Calculated properties

r2SCAN+rVV10 predicts that CsSnVSe4 (space group P-1, no. 2) has a magnetic moment per atom of 0.00 μB/atom.

r2SCAN meta-GGA predicts that CaHo2ZrN4 (space group Fmm2) has a mean atomic volume of 13.9 Å3/atom.

PBE+D3(BJ) gives a sheet of ZrTiSn2Se8 (space group P2/m) (1 layer) a cleaving energy of 0.40 J/m².

optB86b-vdW predicts that Ca2Ga2Se2S3 (space group P-3m1) has a ΔEf of -1.35 eV/atom.

r2SCAN meta-GGA predicts that K2SrBe2F8 (space group R-3m, no. 166) has a magnetic moment per atom of 0.00 μB/atom.

r2SCAN+rVV10 gives AuTeI (space group P21/c, no. 14) a ΔEf of -0.13 eV/atom.

DFT (PBEsol) gives half-Heusler YPtSb a mean atomic volume of 23.2 Å3/atom. As measured, YPtSb (F-43m) has a volume of 23.05 Å³/atom (diffraction).

PET-OMat-S (machine-learned potential) gives T2-MgAl2C2 (space group P-3m1, no. 164) (-3% uniaxial strain along [11-20]) an orientation-averaged phonon thermal conductivity at 300 K of 17.58 W/(m·K), a κ_lat ⊥ c at 300 K of 19.67 W/(m·K), a c-axis component of the lattice thermal conductivity tensor at 300 K of 13.40 W/(m·K) and an orientation-averaged phonon thermal conductivity at 300 K for isotopically pure material of 18.08 W/(m·K).

r2SCAN meta-GGA predicts that Li2Ni3Si4 (space group P-3m1, no. 164) has a magnetic moment per atom of 0.00 μB/atom.

DFT (PBEsol) predicts that Ti3Nb2N5 (space group R-3m, no. 166) has a single-crystal elastic constant C33 of 488.6 GPa and a single-crystal elastic constant C44 of 221.2 GPa.

an optimally tuned hybrid (PBE-based, with a spin-orbit correction) predicts that CaZnSn (space group F-43m, no. 216) has a computed lowest direct band gap minus fundamental band gap from the optimally tuned hybrid of 0.16 eV.

r2SCAN+rVV10 predicts that Ba2Cd (space group P4/mmm, no. 123) has a mean atomic volume of 47.7 Å3/atom. As measured, Ba2Cd (I4/mmm) has a volume of 46.23 Å³/atom (diffraction).

DFT (PBEsol) gives Ni2Ga3 (space group P-3m1, no. 164) a single-crystal elastic constant C33 of 295.8 GPa, a single-crystal elastic constant C44 of 68.42 GPa, a Poisson's ratio νH in the Hill approximation of 0.282, a longitudinal wave speed cL in a polycrystal of 5.479 km/s, a polycrystalline shear wave velocity of 3.021 km/s and a θD from the mean sound velocity of 420.9 K.

PBE+D3(BJ) gives a sheet of β-HfNBr (space group R-3m) (3 layers) a cleaving energy of 0.32 J/m².

DFT (PBEsol) gives GaInO3 (0001) (space group R-3, no. 148) (14.1 Å film) a computed direct band gap of 1.756 eV. In the lab, bulk GaInO3 (β-Ga2O3 type, C2/m) shows a band gap of 3.3 eV (approximate).

r2SCAN meta-GGA predicts that YRu2Si2 (space group I4/mmm) has an out-of-plane (c-axis) ρλ product of 10.02 10⁻¹⁶ Ω m².